Simulation summary

Q: What does GGA-PBEsol give for rock-salt SnTe (space group Fm-3m)?
A: The polycrystalline longitudinal elastic wave velocity vl is 3.683 km/s, the speed of sound (shear waves, polycrystal) is 2.177 km/s and the Debye temperature (elastic) is 228.7 K.
Experimentally, it has a longitudinal speed of sound of 3005 m/s, a transverse speed of sound of 1750 m/s (ultrasonic pulse echo) and a Debye temperature of 150 K (rock salt, 300 K).

Q: What does GGA-PBEsol give for Ca3Tl2Cd (space group P-3m1)?
A: The polycrystalline longitudinal elastic wave velocity vl is 3.201 km/s, the speed of sound (shear waves, polycrystal) is 1.832 km/s and the Debye temperature (elastic) is 201.1 K.

Q: What does GGA-PBEsol give for Ti3InN4 (space group Pm-3m)?
A: The polycrystalline longitudinal elastic wave velocity vl is 8.488 km/s, the speed of sound (shear waves, polycrystal) is 4.869 km/s and the Debye temperature (elastic) is 742.4 K.

Task: estimate the GGA-PBEsol result for B2 RhY (space group Pm-3m, #221).
Answer: polycrystalline longitudinal elastic wave velocity vl 4.572 km/s, speed of sound (shear waves, polycrystal) 2.142 km/s and Debye temperature (elastic) 267.4 K

Q: What does GGA-PBE give for sphalerite ZnTe?
A: The polycrystalline longitudinal elastic wave velocity vl is 3.674 km/s, the speed of sound (shear waves, polycrystal) is 2.034 km/s and the Debye temperature (elastic) is 218.3 K.
In experiments on it, the longitudinal speed of sound is 3.8 km/s (298 K) and the Debye temperature is 225 K (from low-temperature elastic constants, on a single crystal).

Task: estimate the PET-OMAD-S (machine-learned potential) result for fcc Hf.
Answer: polycrystalline longitudinal elastic wave velocity vl 3.309 km/s, speed of sound (shear waves, polycrystal) 1.479 km/s and Debye temperature (elastic) 178.3 K
Measurements on Hf (P63/mmc) find a Debye temperature of 261 K (calorimetric, low-temperature limit). Measurements on Hf (hcp, P63/mmc) find a longitudinal speed of sound of 3671 m/s (293 K) and a transverse speed of sound of 2000 m/s, or 2 km/s.

Task: estimate the PET-OMAD-S (machine-learned potential) result for Al1 Li1 Si1 (space group F-43m, #216).
Answer: polycrystalline longitudinal elastic wave velocity vl 8.194 km/s, speed of sound (shear waves, polycrystal) 5.037 km/s and Debye temperature (elastic) 642.4 K

Task: estimate the GGA-PBEsol result for Hf1 O8 Sn3 (space group Immm, #71).
Answer: polycrystalline longitudinal elastic wave velocity vl 6.550 km/s, speed of sound (shear waves, polycrystal) 3.486 km/s and Debye temperature (elastic) 502.6 K